First-principles data

We ran r2SCAN on La2Ag3InAl4 [P-4m2] (remark: metallic, and in good metals electrons carry most of the heat) and found that its K/G is 1.89, its longitudinal elastic wave velocity (vl) is 4.65 km/s, its transverse elastic wave velocity vt is 2.59 km/s, its average speed of sound is 2.88 km/s, its Debye temperature θD is 307 K and its minimal lattice thermal conductivity (k_min) is 0.70 W m⁻¹ K⁻¹.

When Li2FeSiO4 [Pmn21] is calculated with r2SCAN+U, the K/G is 2.03, the longitudinal elastic wave velocity (vl) is 7.04 km/s, the transverse elastic wave velocity vt is 3.84 km/s, the average speed of sound is 4.28 km/s, the Debye temperature θD is 587 K and the minimal lattice thermal conductivity (k_min) is 1.7 W m⁻¹ K⁻¹.

When HfCoGa₂ [I4mm] is calculated with r2SCAN (remark: metallic, and in good metals electrons carry most of the heat), the K/G is 1.89, the longitudinal elastic wave velocity (vl) is 5.00 km/s, the transverse elastic wave velocity vt is 2.79 km/s, the average speed of sound is 3.10 km/s, the Debye temperature θD is 376 K and the minimal lattice thermal conductivity (k_min) is 0.97 W m⁻¹ K⁻¹.

We ran r2SCAN on monazite-type BiPO4 [P21/c] and found that its K/G is 2.21, its longitudinal elastic wave velocity (vl) is 5.06 km/s, its transverse elastic wave velocity vt is 2.69 km/s, its average speed of sound is 3.00 km/s, its Debye temperature θD is 386 K and its minimal lattice thermal conductivity (k_min) is 1.1 W m⁻¹ K⁻¹.

When La₆Ag₅ [Immm] is calculated with r2SCAN (remark: metallic, and in good metals electrons carry most of the heat), the K/G is 3.41, the longitudinal elastic wave velocity (vl) is 2.73 km/s, the transverse elastic wave velocity vt is 1.25 km/s, the average speed of sound is 1.41 km/s, the Debye temperature θD is 136 K and the minimal lattice thermal conductivity (k_min) is 0.31 W m⁻¹ K⁻¹.

When Ba₈RhPd₃ [C222] is calculated with r2SCAN (remark: metallic, and in good metals electrons carry most of the heat), the K/G is 1.90, the longitudinal elastic wave velocity (vl) is 2.33 km/s, the transverse elastic wave velocity vt is 1.29 km/s, the average speed of sound is 1.44 km/s, the Debye temperature θD is 121 K and the minimal lattice thermal conductivity (k_min) is 0.22 W m⁻¹ K⁻¹.

We ran r2SCAN on Ti4Co5Cu [P4/mmm] (remark: metallic, and in good metals electrons carry most of the heat) and found that its K/G is 1.71, its longitudinal elastic wave velocity (vl) is 6.42 km/s, its transverse elastic wave velocity vt is 3.68 km/s, its average speed of sound is 4.09 km/s, its Debye temperature θD is 519 K and its minimal lattice thermal conductivity (k_min) is 1.4 W m⁻¹ K⁻¹.

We ran r2SCAN on ScTiPt6 [P4/mmm] (remark: metallic, and in good metals electrons carry most of the heat) and found that its K/G is 2.19, its longitudinal elastic wave velocity (vl) is 4.75 km/s, its transverse elastic wave velocity vt is 2.53 km/s, its average speed of sound is 2.83 km/s, its Debye temperature θD is 338 K and its minimal lattice thermal conductivity (k_min) is 0.88 W m⁻¹ K⁻¹.

We ran r2SCAN on Cu₂Au₅In [I4/mmm] (remark: metallic, and in good metals electrons carry most of the heat) and found that its K/G is 5.17, its longitudinal elastic wave velocity (vl) is 3.41 km/s, its transverse elastic wave velocity vt is 1.34 km/s, its average speed of sound is 1.52 km/s, its Debye temperature θD is 177 K and its minimal lattice thermal conductivity (k_min) is 0.52 W m⁻¹ K⁻¹.

We ran r2SCAN on YPt₄CuGa₂ [R3̄m] (remark: metallic, and in good metals electrons carry most of the heat) and found that its K/G is 3.39, its longitudinal elastic wave velocity (vl) is 3.92 km/s, its transverse elastic wave velocity vt is 1.80 km/s, its average speed of sound is 2.03 km/s, its Debye temperature θD is 237 K and its minimal lattice thermal conductivity (k_min) is 0.64 W m⁻¹ K⁻¹.

We ran r2SCAN on Pt₅GeAs [P4/mmm] (remark: metallic, and in good metals electrons carry most of the heat) and found that its K/G is 10.4, its longitudinal elastic wave velocity (vl) is 3.69 km/s, its transverse elastic wave velocity vt is 1.08 km/s, its average speed of sound is 1.23 km/s, its Debye temperature θD is 145 K and its minimal lattice thermal conductivity (k_min) is 0.51 W m⁻¹ K⁻¹.

When Sc3Au2Zn [P-3m1] is calculated with r2SCAN (remark: metallic, and in good metals electrons carry most of the heat), the K/G is 2.49, the longitudinal elastic wave velocity (vl) is 4.30 km/s, the transverse elastic wave velocity vt is 2.20 km/s, the average speed of sound is 2.46 km/s, the Debye temperature θD is 274 K and the minimal lattice thermal conductivity (k_min) is 0.68 W m⁻¹ K⁻¹.

We ran r2SCAN+rVV10 on Ba2PtAuN [P4/mmm] (remark: metallic, and in good metals electrons carry most of the heat) and found that its K/G is 2.23, its longitudinal elastic wave velocity (vl) is 3.49 km/s, its transverse elastic wave velocity vt is 1.85 km/s, its average speed of sound is 2.07 km/s, its Debye temperature θD is 211 K and its minimal lattice thermal conductivity (k_min) is 0.47 W m⁻¹ K⁻¹.

Experimentally, HfO2 (P21/c) has a Debye temperature of 484 K (polycrystal, from elastic constants, from sonic-resonance elastic moduli). We ran r2SCAN on anatase HfO₂ [I4₁/amd] and found that its K/G is 3.95, its longitudinal elastic wave velocity (vl) is 5.60 km/s, its transverse elastic wave velocity vt is 2.43 km/s, its average speed of sound is 2.75 km/s, its Debye temperature θD is 340 K and its minimal lattice thermal conductivity (k_min) is 1.0 W m⁻¹ K⁻¹.

When BaCaSb [P4/nmm] is calculated with r2SCAN+rVV10 (remark: metallic, and in good metals electrons carry most of the heat), the K/G is 1.57, the longitudinal elastic wave velocity (vl) is 3.55 km/s, the transverse elastic wave velocity vt is 2.09 km/s, the average speed of sound is 2.31 km/s, the Debye temperature θD is 207 K and the minimal lattice thermal conductivity (k_min) is 0.39 W m⁻¹ K⁻¹.

When NiInCr₄S₈ [F4̄3m] is calculated with r2SCAN, the K/G is 2.16, the longitudinal elastic wave velocity (vl) is 5.86 km/s, the transverse elastic wave velocity vt is 3.14 km/s, the average speed of sound is 3.50 km/s, the Debye temperature θD is 397 K and the minimal lattice thermal conductivity (k_min) is 0.98 W m⁻¹ K⁻¹.

When MnCO3 [Pnma] is calculated with r2SCAN+U, the K/G is 2.55, the longitudinal elastic wave velocity (vl) is 6.65 km/s, the transverse elastic wave velocity vt is 3.37 km/s, the average speed of sound is 3.78 km/s, the Debye temperature θD is 512 K and the minimal lattice thermal conductivity (k_min) is 1.5 W m⁻¹ K⁻¹.

We ran r2SCAN+U on CuMnF6 [R-3] and found that its K/G is 1.37, its longitudinal elastic wave velocity (vl) is 4.35 km/s, its transverse elastic wave velocity vt is 2.65 km/s, its average speed of sound is 2.92 km/s, its Debye temperature θD is 386 K and its minimal lattice thermal conductivity (k_min) is 1.1 W m⁻¹ K⁻¹.

When Ti₂Cu₃Al [P6₃/mmc] is calculated with r2SCAN (remark: metallic, and in good metals electrons carry most of the heat), the K/G is 1.89, the longitudinal elastic wave velocity (vl) is 6.19 km/s, the transverse elastic wave velocity vt is 3.45 km/s, the average speed of sound is 3.84 km/s, the Debye temperature θD is 476 K and the minimal lattice thermal conductivity (k_min) is 1.3 W m⁻¹ K⁻¹.

When CuCoSnS₄ [Imma] is calculated with r2SCAN, the K/G is 1.86, the longitudinal elastic wave velocity (vl) is 5.79 km/s, the transverse elastic wave velocity vt is 3.24 km/s, the average speed of sound is 3.61 km/s, the Debye temperature θD is 411 K and the minimal lattice thermal conductivity (k_min) is 1.0 W m⁻¹ K⁻¹.

We ran r2SCAN on CaCuCrSe₃ [P2₁/m] and found that its K/G is 1.93, its longitudinal elastic wave velocity (vl) is 4.34 km/s, its transverse elastic wave velocity vt is 2.40 km/s, its average speed of sound is 2.67 km/s, its Debye temperature θD is 291 K and its minimal lattice thermal conductivity (k_min) is 0.68 W m⁻¹ K⁻¹.

When VCoAl₅ [P4/mmm] is calculated with r2SCAN (remark: metallic, and in good metals electrons carry most of the heat), the K/G is 1.37, the longitudinal elastic wave velocity (vl) is 7.66 km/s, the transverse elastic wave velocity vt is 4.66 km/s, the average speed of sound is 5.15 km/s, the Debye temperature θD is 624 K and the minimal lattice thermal conductivity (k_min) is 1.6 W m⁻¹ K⁻¹.

When CaP₅ [P2₁/m] is calculated with r2SCAN (remark: metallic, and in good metals electrons carry most of the heat), the K/G is 1.50, the longitudinal elastic wave velocity (vl) is 5.59 km/s, the transverse elastic wave velocity vt is 3.32 km/s, the average speed of sound is 3.68 km/s, the Debye temperature θD is 399 K and the minimal lattice thermal conductivity (k_min) is 0.90 W m⁻¹ K⁻¹.

When CeMnBr₆ [P3̄1m] is calculated with r2SCAN+U+rVV10, the K/G is 2.27, the longitudinal elastic wave velocity (vl) is 2.19 km/s, the transverse elastic wave velocity vt is 1.15 km/s, the average speed of sound is 1.29 km/s, the Debye temperature θD is 120 K and the minimal lattice thermal conductivity (k_min) is 0.24 W m⁻¹ K⁻¹.